Simulation summary

When monoclinic PdV<sub>2</sub>O<sub>6</sub> (C2/c) is calculated with HSE06 + spin-orbit coupling, the intrinsic Seebeck coefficient at 900 K is 324 uV/K.
When monoclinic Li<sub>4</sub>AlIrO<sub>6</sub> (C2) is calculated with r2SCAN, the principal component of the electric field gradient at the aluminum site is -0.29 ×10²¹ V/m², the η of the EFG at Al is 0.74, the abs(C<sub>Q</sub>) for Al is 1.04 MHz and the frequency of the uppermost Al NQR line is 0.286 MHz.
When SrCaZn3 (Cmcm) is calculated with r2SCAN, the unscreened plasma energy of the conduction electrons is 4.56 eV, the minimum unscreened ħω_p over polarizations is 3.79 eV, the lowest plasmon excitation energy is 10.27 eV, the −ε<sub>1</sub>/ε<sub>2</sub> at 633 nm is 1.5, the solar-weighted absorptance of an optically thick sample is 26 % and the VLT (10 nm film) is 45 %.
When tetragonal YCrGa<sub>5</sub> (P4/mmm) is calculated with r2SCAN (remark: metallic, and in good metals electrons carry most of the heat), the B/G is 1.55, the longitudinal wave velocity is 4.73 km s⁻¹, the transverse wave speed c<sub>T</sub> is 2.78 km s⁻¹, the average elastic wave velocity v<sub>m</sub> is 3.09 km s⁻¹, the Debye characteristic temperature is 348 K and the minimum phonon thermal conductivity is 0.82 W/m-K.
When tetragonal Ti<sub>5</sub>Co (P4/mmm) is calculated with r2SCAN, the a-axis lattice constant is 2.973 Å, the cell parameter along the c axis is 10.79 Å, the volumetric mass density is 5.194 g/cm3 and the mean nearest-neighbour (NN) spacing is 2.718 Å.
We ran r2SCAN on monoclinic BeZnCd<sub>4</sub>Te<sub>6</sub> (Cm) and found that its static dielectric constant ε<sub>0</sub> is 10.3.
When monoclinic La<sub>2</sub>Ru<sub>2</sub>Si<sub>2</sub>C (C2/m) is calculated with r2SCAN, the unscreened plasma energy of the conduction electrons is 2.63 eV, the minimum unscreened ħω_p over polarizations is 1.97 eV, the lowest plasmon excitation energy is 14.64 eV, the solar-weighted absorptance of an optically thick sample is 52 %, the VLT (10 nm film) is 29 % and the hyperbolic spectral bandwidth Δ(ħω) is 0.00 eV.
When monoclinic C<sub>8</sub>H<sub>13</sub>I<sub>2</sub>NO (P2<sub>1</sub>) is calculated with r2SCAN+rVV10, the E<sub>hull</sub> is 169 meV atom⁻¹, the cohesive energy E<sub>c</sub> is 4.28 eV per atom, the volumetric mass density is 2.25 g/cm3 and the heat of formation with spin-orbit effects included is -0.171 eV per atom.
When a substitutional Ge impurity at the W site (GeW) in 2H-tungsten disulphide (P6<sub>3</sub>/mmc) is calculated with HSE06 (remark: further charges may be stable), the zero-phonon energy for hole capture at a centre of charge -2 is 0.98 eV, the relaxation energy for hole capture in charge state -2 is 0.05 eV, the photoluminescence peak energy for radiative recombination of a valence-band hole with the defect in charge state -2 is 0.93 eV and the FWHM at room temperature of the luminescence from hole capture by a centre of charge -2 is 0.11 eV.
When cubic YbSn<sub>3</sub>(2 1 1) surface (Pm-3m) is calculated with r2SCAN, the WF is 3.86 eV.
When tetragonal zinc carbodiimide (ZnCN<sub>2</sub>) (I-42d) is calculated with r2SCAN+rVV10, the lattice thermal conductivity along the most conductive direction at room temperature (BTE, r2SCAN) is 6.23 W/m-K.
When orthorhombic EuFe<sub>2</sub>Al<sub>8</sub> (Pbam) is calculated with r2SCAN, the C44 is 83.6 GPa, the C55 is 76.2 GPa and the C66 is 61.6 GPa.
When Fe3Se8 (R-3) is calculated with r2SCAN, the magnetization is 0.15 T and the spin polarization at the Fermi level is 26 %.
When monoclinic Pd<sub>2</sub>Ag<sub>4</sub>Au<sub>3</sub> (C2/m) is calculated with r2SCAN, the Pd-4d N(E<sub>F</sub>) per eV per Pd atom is 0.27, the Ag-4d N(E<sub>F</sub>) per eV per Ag atom is 0.048 and the Au-5d N(E<sub>F</sub>) per eV per Au atom is 0.072.
We ran r2SCAN+rVV10 on C6H8N6 (C2/c) and found that its E<sub>hull</sub> is 211 meV atom⁻¹, its cohesive energy E<sub>c</sub> is 4.69 eV per atom and its volumetric mass density is 1.58 g/cm3.
We ran r2SCAN on YPd4Zn8 (I4/mmm) and found that its resistivity × MFP, worst axis is 17.7 ×10⁻¹⁶ Ω m².
When trigonal CeYO<sub>2</sub>S (P3m1) is calculated with r2SCAN, the magnetic moment on the cerium atom is 0.90 Bohr magnetons.
We ran r2SCAN+rVV10 on hexagonal cadmium(II) telluride and found that its S<sub>11</sub> + S<sub>12</sub> at 0 K is 13.8 1/TPa, its compliance coefficient S13 (0 K) is -5.57 1/TPa and its compliance coefficient S33 (0 K) is 18.5 1/TPa.
When Al on Mg's site in perovskite KMgF3 (Pm-3m) is calculated with r2SCAN with HSE06 band edges (remark: further charges may be stable), the number of unpaired electrons in the +1 charge state is 0.00 and the number of unpaired electrons in the 0 charge state is 1.
We ran r2SCAN on orthorhombic Au<sub>2</sub>Be(1 0 1) surface (Pnnm) and found that its surface formation energy is 0.81 J/m^2.
When tetragonal TaNb<sub>4</sub>C<sub>4</sub> (I4/m) is calculated with r2SCAN, the principal component of the electric field gradient at the tantalum site is 37.8 ×10²¹ V/m², the η of the EFG at Ta is 0.00, the abs(C<sub>Q</sub>) for Ta is 2900 MHz, the frequency of the uppermost Ta NQR line is 621 MHz, the principal component of the electric field gradient at the niobium site is -3.59 ×10²¹ V/m² and the η of the EFG at Nb is 0.64.
We ran r2SCAN on rhombohedral Li<sub>2</sub>Cu<sub>3</sub>Zn(0001) surface (R-3m) and found that its adsorption energy E<sub>ads</sub> of H at the r2SCAN level is -0.40 eV, its adsorption energy E<sub>ads</sub> of S at the r2SCAN level is -2.11 eV and its r2SCAN adsorption energy of H relative to that of S is 1.71 eV.
When a defect pair of a substitutional Nb impurity at the Zr site and a vacant Zr site (NbZr–VZr) in baddeleyite (zirconium oxide) is calculated with HSE06 (remark: v_Zr can rearrange into a lower defect), the complex binding energy (energy cost of separating the pair) for Fermi level in the middle of the gap is 1.19 eV and the complex binding energy (energy cost of separating the pair) for Fermi level at the conduction band minimum is -0.44 eV.
When amorphous Ti82Ba18 oxide is calculated with r2SCAN+rVV10 (remark: a learned potential made the glass; this method failed its lab check; its conductivities tend to be low), the Allen-Feldman thermal conductivity at 100 K is 0.431 W/m-K, the Allen-Feldman thermal conductivity at 150 K is 0.616 W/m-K, the Allen-Feldman thermal conductivity at 200 K is 0.752 W/m-K, the Allen-Feldman thermal conductivity at 250 K is 0.850 W/m-K, the Allen-Feldman thermal conductivity at 400 K is 1.01 W/m-K and the Allen-Feldman thermal conductivity at 500 K is 1.06 W/m-K.
When tetragonal ScPt<sub>2</sub>In (P4/mmm) is calculated with optB88-vdW, the density of states N(E) averaged over approximately E<sub>F</sub> ± 0.2 eV is 0.500 states/eV per atom.
When tetragonal RhCu<sub>2</sub>Ga (P4/mmm) is calculated with LDA, the density of states N(E) averaged over approximately E<sub>F</sub> ± 0.2 eV is 0.217 states/eV per atom and the average Fermi velocity is 6.870 10⁵ m/s.
We ran r2SCAN on monoclinic Pt<sub>8</sub>Ga<sub>2</sub>Ge (C2/m) and found that its average atomic basin volume of platinum from Bader analysis is 17.7 Å³, its average atomic basin volume of gallium from Bader analysis is 9.8 Å³ and its average atomic basin volume of germanium from Bader analysis is 10.3 Å³.
When Cs6K3AlSb4 (P63/mmc) is calculated with r2SCAN and r2SCAN+rVV10, the ω<sub>LO</sub>,max is 305 cm⁻¹.
When Hg2TeBr3 (P21/c) is measured, the band gap is 2.03 eV (optical absorption edge). When Hg2TeBr3 (P21/c) is calculated with HSE06, the computed smallest direct gap is 2.73 eV, the computed E<sub>gap</sub> with SO coupling is 2.62 eV and the computed smallest direct gap including spin–orbit coupling (SOC) is 2.65 eV.
When triclinic C<sub>25</sub>H<sub>27</sub>N<sub>3</sub>O<sub>4</sub> (P1) is calculated with r2SCAN+rVV10, the energy spacing of the two uppermost valence bands is 0.07 eV.
When LaCoGa5 (P4/mmm) is calculated with HSE03, the atomic volume is 18.5 Å³/atom.
We ran r2SCAN on InSbO4 (Cmcm) and found that its lowest optical phonon frequency at Γ (imaginary shown as negative) is 99.07 cm⁻¹.